## AgSbF6 (silver hexafluoroantimonate(V)) (P-31c)
r2SCAN meta-GGA results
mean atomic volume: 15.9 A^3/atom
experimental value: AgSbF6 (Ia-3): volume = 14.93 Å³/atom (diffraction)

## BiInSnBr6 (P-31c)
r2SCAN+rVV10 results
electron DOS effective mass: 2.4 m0
conduction band effective density of states Nc at 300 K: 9.4e+19 per cm³
E_CB2 − E_CB1: 0.00 eV
effective mass of holes: 0.50 m0
density-of-states mass md* for holes: 0.49 m0
Nv at 300 K: 8.5e+18 per cm³